{"compound": "Pb3SnMgTe5", "space_group": "R3m", "method": "MACE-MPA-0 (machine-learned potential)", "formation energy [eV atom⁻¹]": -0.5}
{"compound": "Ag2Cu3O6", "space_group": "C2/m", "method": "DFT (r2SCAN)", "mean atomic volume [A^3/atom]": 12}
{"compound": "Ag5BS4", "space_group": "Pmmn", "system": "absolute temperature 300 K", "method": "DFT (r2SCAN)", "cubic-to-harmonic force ratio in percent at classical thermal displacements": 22, "percentage of the inverse lifetime of heat-carrying phonons due to four-phonon collisions": 20, "coherence contribution to lattice thermal conductivity in percent": 40}
{"compound": "Rh3Se8/BP(110) interface", "method": "r2SCAN with HSE06 band edges", "remark": "this method failed its lab check", "φ_Bn [eV]": 1.33, "φ_Bp [eV]": 0.62}
{"compound": "CuZnAuO4", "space_group": "Imma", "method": "DFT (r2SCAN)", "effective mass of electrons [mₑ]": 1.30}
{"compound": "MgBe2Te3", "space_group": "Cc", "method": "r2SCAN+rVV10 with HSE06 band edges", "p-type pinning level above the valence band edge [eV]": -0.39, "n-type pinning energy below the conduction band minimum [eV]": 0.66}
{"compound": "CaSi2B2O8", "space_group": "P-1", "system": "absolute temperature 300 K", "method": "DFT (r2SCAN)", "a-axis lattice thermal conductivity of a single 100 nm grain [W/m-K]": 3.8, "phonon thermal conductivity in the b direction inside one 100 nm grain [W/m-K]": 3.5, "κ_L along c in a single 100 nm grain [W/m-K]": 3.3}
{"compound": "Hf2TiSe3Te3", "space_group": "P3m1", "system": "at 1 GPa", "method": "rVV10", "lowest Γ-point phonon frequency excluding acoustic modes (imaginary reported as negative) [cm^-1]": 21.10}
{"compound": "GeSbI", "space_group": "R-3m", "method": "r2SCAN+D4", "mean atomic volume [A^3/atom]": 34}
{"compound": "monolayer SnSe on Pb(111)", "method": "r2SCAN+rVV10", "ideal work of separation (unrelaxed) [J/m^2]": 0.498, "equilibrium interlayer distance d_eq [Å]": 3.254, "contact work function [eV]": 3.826, "vacuum level change (sheet-covered minus bare surface) [eV]": 0.090}
{"compound": "KAgC2N2", "space_group": "R-3m", "system": "-1% uniaxial strain along [1-100]", "method": "DD-RSH-CAM", "calculated E_g [eV]": 7.1}
{"compound": "DyIrSi", "space_group": "Pnma", "method": "DFT (r2SCAN)", "reflectance at a wavelength of 450 nm [%]": 41, "reflectance at a wavelength of 550 nm [%]": 41, "reflectance at a wavelength of 633 nm [%]": 41, "reflectance at a wavelength of 650 nm [%]": 42}
{"compound": "HfTi4Cu", "space_group": "P4/mmm", "method": "DFT (r2SCAN)", "interband part of Im ε(ω) at a photon energy of 3 eV": 13, "interband part of Im ε(ω) at a photon energy of 5 eV": 8.2}
{"compound": "MgV5O10", "space_group": "P1", "method": "r2SCAN+U", "shortest V–O distance [Å]": 1.77, "shortest Mg–O distance [Å]": 1.96}
{"compound": "Hf2RuGa3", "space_group": "P63/mmc", "method": "DFT (r2SCAN)", "DOS at the Fermi level [per eV per atom]": 0.59}
{"compound": "NaP", "space_group": "P212121", "system": "Na vacancy, site 4a at 0.16 0.33 0.78, in the growth that favours it most", "method": "r2SCAN with HSE06 band edges", "formation energy (E_F = E_g/2) [eV]": 0.35}
{"compound": "Ca2Pt3CuGa4", "space_group": "P-4m2", "method": "DFT (r2SCAN)", "ħω_p [eV]": 4.88, "Fermi velocity v_F (rms) [×10⁵ m/s]": 6.09, "ρ_0λ product [×10⁻¹⁶ Ω m²]": 13.2, "ω_p,min [eV]": 3.74, "largest intraband plasma frequency [eV]": 5.36, "electrical resistivity times electron mean free path (ρ·λ) for transport along the best axis [×10⁻¹⁶ Ω m²]": 10.6}
{"compound": "wurtz-stannite AgCd2GaSe4", "system": "absolute temperature 300 K", "method": "r2SCAN+rVV10", "lattice thermal conductivity κ_L [W/m-K]": 1.2, "lattice thermal conductivity κ_l in the absence of isotopic disorder [W/m-K]": 1.2, "lattice thermal conductivity at a grain size of 100 nm [W/m-K]": 0.80, "lattice thermal diffusivity (D_lat) [mm²/s]": 0.81, "ρc_v [MJ/(m³ K)]": 1.50, "mode-heat-capacity-weighted average anharmonic linewidth as a percentage of frequency": 3.9}
{"compound": "HoCrO4", "space_group": "I4122", "method": "r2SCAN+U", "effective mass of conduction electrons within the a–b plane [mₑ]": 6.8, "electron effective mass along [001] [mₑ]": 2.2}
{"compound": "Ba3ScB9O18", "space_group": "P63/m", "method": "DFT (r2SCAN)", "shortest B–O distance [Å]": 1.32, "shortest Sc–O distance [Å]": 2.12, "shortest Ba–O distance [Å]": 2.70}
{"compound": "RuSb2(010) deposited on Sr2NBr(10-11)", "method": "r2SCAN+rVV10", "work of separation [J/m^2]": 0.59, "shortest distance across the interface [Å]": 2.80, "interface dipole potential [eV]": 1.44}
{"compound": "LiLa2AuO2Te2", "space_group": "P-4m2", "method": "hybrid DFT (HSE06)", "remark": "doubtful: it includes the strain energy of another functional's geometry", "formation energy [eV atom⁻¹]": -2.2}
{"compound": "RbTl(SO4)2", "space_group": "R32", "method": "hybrid DFT (HSE06)", "calculated smallest valence-to-conduction band separation at the same k-point [eV]": 3.91, "calculated SOC-corrected band gap [eV]": 3.90, "calculated min. direct gap (incl. SOC) [eV]": 3.92}
{"compound": "LaMg2VN4", "space_group": "Pmn21", "method": "hybrid DFT (HSE06)", "calculated E_g [eV]": 3.5}
{"compound": "Nb", "space_group": "Im-3m", "system": "niobium-vacancy-assisted migration of niobium-site silicon, bcc", "method": "DFT (r2SCAN)", "three-dimensional migration energy [eV]": 0.98, "highest saddle-point energy for solute jumps [eV]": 0.98, "activation energy of the diffusion coefficient [eV]": 3.27, "energy of vacancy formation [eV]": 2.82, "E_b(sol–vac) (attraction positive) [eV]": 0.53}
{"compound": "B2 MnRh", "measured": "volume = 14.10 Å³/atom (diffraction)", "method": "DFT (r2SCAN)", "mean atomic volume [A^3/atom]": 14}
{"compound": "SrBe2N2", "space_group": "I4/mcm", "method": "PET-OMAD-S (machine-learned potential)", "lowest Γ-point phonon frequency excluding acoustic modes (imaginary reported as negative) [cm^-1]": 124.9}
{"compound": "amorphous HfO1.22N0.52 gate dielectric on 1L-WSe2", "method": "DFT (r2SCAN)", "remark": "a learned potential made the glass; this method failed its lab check", "insulator density [g/cm3]": 9.632, "electronic dielectric constant of the gate insulator": 5.165}
{"compound": "SnSe5", "space_group": "C2/m", "method": "r2SCAN+rVV10", "EFG V_zz (Sn) [×10²¹ V/m²]": -0.50, "EFG asymmetry parameter η at the Sn site": 0.62}
{"compound": "ordered Sc3SbTe0.5Se1.5", "space_group": "C2/m", "method": "DFT (r2SCAN)", "shortest Sc–Se distance [Å]": 2.70, "shortest Sc–Sb distance [Å]": 2.89, "shortest Sc–Te distance [Å]": 2.98}
{"compound": "MgRuSb", "space_group": "Pnma", "method": "DFT (r2SCAN)", "formation energy [eV atom⁻¹]": -0.3}
{"compound": "KBaB5O9", "space_group": "P21/c", "system": "absolute temperature 600 K", "method": "DFT (r2SCAN)", "phonon thermal conductivity along the a axis [W/m-K]": 1.7, "lattice contribution to the b-axis thermal conductivity [W/m-K]": 1.1, "κ_L along c [W/m-K]": 0.77}